Computed values

Formula & Space group & Case & Functional & Remark & Result & lab value \\
\hline
Sr3Pd4Zn4 & I-43m & - & r2SCAN meta-GGA & - & nearest neighbours (Pd–Zn) 2.45 Å; nearest neighbours (Sr–Zn) 3.22 Å & - \\
CaNaSb & Pnma, orthorhombic & - & HSE06 hybrid DFT & - & calculated least direct gap 1.84 eV & - \\
Mg$_{11}$Cu$_2$S$_{12}$ & R$\bar{3}$m, rhombohedral & - & r2SCAN meta-GGA & - & energy of formation -1.49 eV per atom & - \\
ZnIrTaMg & F$\bar{4}$3m, cubic & - & r2SCAN meta-GGA & - & bulk modulus 178 GPa & - \\
Er$_4$Si$_3$ & I$\bar{4}$3d, cubic & - & HSE06 hybrid DFT & - & density 7.68 g/cm³; energy above competing phases 26 meV/atom & - \\
Pd$_2$RhFe$_3$ & Cmmm, orthorhombic & - & r2SCAN meta-GGA & - & log moment slope with log volume 0.35; hydrostatic bulk modulus 186 GPa & - \\
cubic V$_4$GaS$_8$ & - & - & RPBE & - & spin moment of V 1.10 μB & V4GaS8 (R3m): ordered moment = 0.3 μB (for V, the larger of two sites' moments, at 1.5 K, by neutron diffraction, on a powder) \\
chalcopyrite MgSiP$_2$ & - & ε_[100] = +1%, uniaxial & PET-OMat-S (machine-learned potential) & - & mean lattice thermal conductivity at 300 K 16.95 W/(m K); lattice thermal conductivity across the c axis at 300 K 17.47 W/(m K); lattice thermal conductivity along the c axis at 300 K 15.90 W/(m K); mean lattice thermal conductivity at 300 K with a single isotope of each element 17.26 W/(m K) & - \\
Fe$_{12}$Yb$_2$P$_7$ & P$\bar{6}$, hexagonal & - & r2SCAN meta-GGA & - & mean Bader basin volume (Yb) 13.6 Å³; mean Bader basin volume (Fe) 10.8 Å³; mean Bader basin volume (P) 16.3 Å³ & - \\
Pb$_2$HgO$_6$S & P$\bar{1}$, triclinic & - & r²SCAN+rVV10 shifted to the HSE06 gap & - & refractive index at long wavelengths 2.02; electronic permittivity 4.07; refractive index at 589 nm 2.07; birefringence at long wavelengths 0.095; birefringence at 589 nm 0.100; Abbe number 26 & - \\
MnZn13 & C2/m & - & r2SCAN meta-GGA & - & mean Bader charge (Mn) 0.20 e; mean Bader charge (Zn) -0.02 e & - \\
AlMnTa & Imma, orthorhombic & - & r2SCAN meta-GGA & - & states at the Fermi level per eV per atom of its element (Ta 5d) 0.24; states at the Fermi level per eV per atom of its element (Mn 3d) 0.32; states at the Fermi level per eV per atom of its element (Al 3p) 0.083 & - \\
Zn$_2$La$_3$Si & Cmmm, orthorhombic & - & HSE06 hybrid DFT & - & lowest optical phonon at the zone centre (negative if imaginary) 36.23 cm⁻¹ & - \\
Rb$_2$GeS$_3$ & C2/m, monoclinic & electrons as charge carriers & HSE06+SOC & - & Seebeck coefficient at 600 K (doping 1e+18 per cm³) -611 μV/K; Seebeck coefficient at 600 K (doping 1e+19 per cm³) -413 μV/K; Seebeck coefficient at 600 K (doping 1e+20 per cm³) -223 μV/K; Seebeck coefficient at 600 K (doping 1e+21 per cm³) -68 μV/K & - \\
Ti2VO4 & Fdd2 & - & HSE06 hybrid DFT & - & electronic permittivity 6.26; refractive index 2.50; birefringence 0.103; reflectance below the gap 0.184; electronic polarisability 11.3 Å³ per formula unit & - \\
CaSrSi$_2$ & Amm2, orthorhombic & - & r2SCAN meta-GGA & - & reflectance (450 nm) 38 %; reflectance (550 nm) 40 %; reflectance (633 nm) 34 %; reflectance (650 nm) 33 % & - \\
Al$_2$Co$_2$Si & P$\bar{3}$m1, trigonal & - & HSE06 hybrid DFT & - & energy of formation -0.33 eV per atom & - \\
Ho2HgO4 & C2/m & at 600 K & r2SCAN meta-GGA & - & frequency below which heat is carried (50%) 42 cm-1; frequency below which heat is carried (90%) 153 cm-1 & - \\
PtSe$_2$ (0001) (P$\bar{3}$m1) grown on InGaN$_2$ (010) (Pmc2$_1$) [wurtzite (10-10)] & - & - & r²SCAN+rVV10 & - & shortest distance across 2.67 Å; interface dipole 0.132 eV & - \\
La$_3$S$_4$ & I$\bar{4}$3d, cubic & - & DFT (PBEsol) & - & bulk modulus 86 GPa & bulk modulus = 74 GPa \\
HgZn$_2$CoMg$_2$ & C2/m, monoclinic & same cell size and shape as Mg$_2$CoZn$_2$Cu & PET-OMat-S (machine-learned potential) & - & lowest optical phonon at the zone centre (negative if imaginary) 12.53 cm⁻¹ & - \\
Y2Cu2O2SeS & P4mm & - & HSE06 hybrid DFT & - & calculated band gap 2.55 eV & - \\
Pb2GeSn & R-3m & - & PET-OMat-S (machine-learned potential) & - & energy of formation 0.20 eV per atom & - \\
RhCaSr$_2$ & Cmcm, orthorhombic & - & r²SCAN+rVV10 & - & permittivity at 633 nm (ε1) -4.5; permittivity at 633 nm (ε2) 12 & - \\
Tl$_2$SeCl$_4$Br$_2$ & I4/mmm, tetragonal & -3% (001) biaxial strain & TM & - & mean electron mass 0.55 electron masses & - \\
BP (110)–Pd$_2$Si interface & - & - & r2SCAN meta-GGA & - & interface energy 1.99 J/m² & - \\
Pa$_2$PbO$_7$ & R$\bar{3}$m, rhombohedral & - & r2SCAN meta-GGA & - & distance to the next valence band 0.18 eV & - \\
β-Zr & Im$\bar{3}$m, cubic & (110) facet, top layer Zr, then Zr & r2SCAN meta-GGA & - & outer atoms move out from slab middle (Zr) -0.08 Å & - \\
Zn$_3$Y$_2$Ba & P4/mmm, tetragonal & - & r2SCAN meta-GGA & - & mean Bader charge (Ba) 1.01 e; mean Bader charge (Y) 1.48 e; mean Bader charge (Zn) -1.32 e & - \\
W$_3$AlScO$_{12}$ & P2$_1$3, cubic & - & r2SCAN meta-GGA & - & bulk modulus 60 GPa & - \\
Ti$_2$MnNiO$_6$ & R3, rhombohedral & calculated at 300 K & r²SCAN+U & - & lattice thermal conductivity within one 100 nm grain (a) 5.6 W/(m K); lattice thermal conductivity within one 100 nm grain (b) 5.6 W/(m K); lattice thermal conductivity within one 100 nm grain (c) 5.0 W/(m K) & - \\
ilmenite AgSbO3 & R-3 & - & r²SCAN+SOC & The undoped crystal's own electrons and holes change the coefficient by 10 μV/K or more up to 10¹⁹ per cm³ at 600 K and up to 10²⁰ at 900 K, and the second set's often at heavier doping and lower temperature too. Those values, of which some even have their sign reversed, hang on the gap, and on giving electrons and holes the same relaxation time. r2SCAN usually makes a gap too narrow. HSE06 gives these bands a gap of 1.79 eV & undoped Seebeck coefficient (a, 600 K) -436 μV/K; undoped Seebeck coefficient (a, 900 K) -298 μV/K; undoped Seebeck coefficient (c, 600 K) -328 μV/K; undoped Seebeck coefficient (c, 900 K) -229 μV/K & - \\